Simulation summary

[r2SCANh] MgSnAsP (Cc): volume = 26 Å³/atom
[r²SCAN] Rh-Pd compound Rh3Pd2 (R-3m): volume = 14 Å³/atom
[r²SCAN] actinium rhodium germanide (AcRh2Ge2) (P4/nmm): volume = 19 Å³/atom
[r2SCAN+U] V6O13 (hexavanadium tridecaoxide) (Cm): volume = 11 Å³/atom; vs experiment: V6O13 (Pc): volume 11.54 Å³/atom (95 K, diffraction)
[r²SCAN] Cr-Mn-Pt-Zn compound CrMnPtZn (F-43m): volume = 14 Å³/atom
[r2SCAN+SOC] copper bismuth sulfide (Cu3BiS4) (I-42m): volume = 20 Å³/atom
[r2SCAN+rVV10] Nd(NH2SO3)3·2H2O (P-1): volume = 10 Å³/atom
[r²SCAN] La3Bi2Se (Immm): volume = 34 Å³/atom
[HSE] YNiB2 (Amm2), at 2 GPa: volume = 13 Å³/atom
[r2SCAN+rVV10] zinc manganese telluride (Zn4MnTe5) (Cm): volume = 29 Å³/atom
[HSE06+D3] scandium gallium sulfide (ScGa15S16) (P3m1): volume = 21 Å³/atom
[GGA-PBEsol] Zr-Pt-Ga compound Zr4PtGa (I422): volume = 20 Å³/atom